compound, symmetry, system, theory, average volume per atom [Å^3/atom], observed
CsSr2BiO5, Immm, -, r²SCAN, 18, -
Cu2VO3(AsO4), Cm, -, r2SCAN+U, 12, -
Sr3Zn2O4Cl2, I4/mmm, -, r²SCAN, 17, -
Mg2Y3Ga, P-3m1, -, GGA-PBEsol, 25, -
MgGaO(BO3), Pnma, -, r²SCAN, 9, -
CuGa2AsS2, I-4m2, -1% [100] uniaxial strain, HSE06, 20, -
Hf3Mo2N3, I4/mmm, -, r²SCAN, 13, -
Zr4LiAg, P4/mmm, -, GGA-PBEsol, 21, -
Sr3RuSb3, P3m1, -, r²SCAN, 34, -
C13H16Ru, P-1, -, r2SCAN+rVV10, 8, "volume 8.54 Å³/atom (100 K, diffraction)"
HfTi4MoN6, C2/m, -, r2SCAN+D3(BJ)-ATM, 10, -
Ba2FePbF6, P4/mmm, -, GGA-PBEsol, 19, -